Calculated properties

Within r²SCAN+rVV10, monoclinic Ba2CaGa2As4 (C2/m) (at a temperature of 300 K) is found to have a median free path (heat carriers) of 21 nm, a median speed (heat carriers) of 2.0 km/s and a median lifetime (heat carriers) of 10 ps.

monoclinic Pd8GeBi2 (C2/m) was studied in r²SCAN, where its plasma frequency equals 3.91 eV, its rms Fermi velocity equals 5.38 ×10⁵ m/s, its resistivity times mean free path equals 18.4 ×10⁻¹⁶ Ω m², its lowest plasma frequency equals 3.31 eV, its highest plasma frequency equals 4.44 eV and its resistivity times mean free path along best axis equals 14.8 ×10⁻¹⁶ Ω m².

Within r²SCAN+rVV10, orthorhombic InCrSe3 (Pnma) (at a temperature of 600 K) is found to have a frequency below which heat is carried (50%) of 32 cm-1 and a frequency below which heat is carried (90%) of 80 cm-1.

Within r²SCAN+rVV10 with HSE06 band edges, the Li_Zn defect in tetragonal AgCuZnSiTe4 (I-4) (in the growth regime where the defect forms most readily) is found to have a formation energy with Fermi level in mid gap of -0.17 eV.

Within revTPSS, cubic Ta2MoOs (Fm-3m) (+4.5% equibiaxial strain in (111), other strain components zero) is found to have a calculated band gap of 0.00 eV.

Within GGA-PBEsol, tetragonal Zr2Rh2AsP (P-4m2) (remark: doubtful) is found to have an electron effective mass of 0.38 m_e.

Within r²SCAN, rhombohedral CsYTe2 (R3m) is found to have a lattice constant a of 4.528 Å, a lattice constant c of 26.99 Å, a density of 4.957 g/cm³ and a mean distance to the nearest neighbour of 3.289 Å.

Within GGA-PBEsol, triclinic ZnGaAlSe2TeS (P1) is found to have a formation energy of -0.64 eV/atom.

Within r²SCAN, cubic Sr2RhCuZn6 (Fm-3m) is found to have a states at the Fermi level per eV per atom of its element (Sr 4d) of 0.59, a states at the Fermi level per eV per atom of its element (Rh 4d) of 0.45, a states at the Fermi level per eV per atom of its element (Cu 3d) of 0.042 and a states at the Fermi level per eV per atom of its element (Zn 3d) of 0.004.

cubic MgTiIrAl (F-43m) was studied in r²SCAN, where its highest polar longitudinal frequency equals 373 cm-1.

orthorhombic RbLuFeO3 (Cmcm) was studied in r²SCAN+U, where its magnetic moment equals 0.00 μB/atom.

Within r²SCAN, the (130) facet of orthorhombic Fe5Co (Cmmm) (top layer 3 Fe, then Fe2Co and, on the other side, top layer Fe2Co, then 3 Fe) is found to have a mean surface energy of 2.64 J/m² and a mean tensile surface stress averaged over directions of 2.1 N/m.

The C_O defect in cubic Zn4P6ON12 (I-43m) was studied in r²SCAN with HSE06 band edges, where its transition level above valence band (+1/0) equals 0.73 eV, its transition level below conduction band (+1/0) equals 3.90 eV, its transition level above valence band (-1/-2) equals 2.86 eV and its transition level below conduction band (-1/-2) equals 1.78 eV.

Within r²SCAN, cubic thulium nitride (Fm-3m) is found to have an elastic constant (C11) of 391 GPa, an elastic constant (C12) of 87.0 GPa and an elastic constant (C44) of 147 GPa.

Within r²SCAN+SOC, tetragonal CrCo14Ni (P4/mmm) is found to have a spin magnetisation of 1.51 T.

rhombohedral Rb4CdP2 (R-3m) was studied in HSEsol, where its electron effective mass equals 0.27 m_e.

tetragonal LaZnAl3 (I-4m2) was studied in r²SCAN, where its volume equals 20.7 Å³/atom.

Within r²SCAN shifted to the HSE06 gap, orthorhombic YCoH4 (Cmcm) is found to have a calculated onset above band gap of 0.91 eV, an onset of direct absorption at 10 per μm of 2.58 eV, a direct absorption at 589 nm of 1.6 per μm and an efficiency of an ideal solar cell 0.5 μm thick by direct absorption of 10.7 %.

Within HSE06, tetragonal Ta2Co (I4/mcm) is found to have a volume of 15.2 Å³/atom. In the lab, Ta2Co (I4/mcm) shows a volume of 15.49 Å³/atom (diffraction).

Within r²SCAN+D3(BJ), a neutral S vacancy (site 3 of 4) in Hf3VS8 (P2/m) (24-atom cell) is found to have a density of states within about 0.4 eV of the Fermi level of 0.355 states/eV per atom, a spin polarisation near the Fermi level of 49.22 % and a largest spin moment on one atom of 1.383 μB.

rhombohedral Ti2CN (R-3m) was studied in r²SCAN, where its interband ε2 (0.5 eV) equals 6.5, its interband ε2 (0.75 eV) equals 5.2, its interband ε2 (1 eV) equals 4.9, its interband ε2 (1.25 eV) equals 4.2, its interband ε2 (1.5 eV) equals 4.4 and its interband ε2 (2 eV) equals 5.7.

Within r²SCAN+U+rVV10, rhombohedral RbCeCo2Cl8 (R-3) is found to have a field gradient Vzz (Rb) of 0.94 ×10²¹ V/m², a field gradient's asymmetry (Rb) of 0.00, a quadrupole coupling size (Rb) of 3.02 MHz, a highest NQR line (Rb) of 1.51 MHz, a field gradient Vzz (Co) of 0.70 ×10²¹ V/m² and a field gradient's asymmetry (Co) of 0.00.

hexagonal La5Si3C (P63/mcm) was studied in r²SCAN, where its mean Bader charge (La) equals 1.44 e, its mean Bader charge (Si) equals -1.76 e and its mean Bader charge (C) equals -1.90 e.

orthorhombic CsBeCrTe3 (Cmcm) was studied in r²SCAN+rVV10, where its magnetisation equals 0.19 T and its spin polarisation at Fermi level equals 73 %.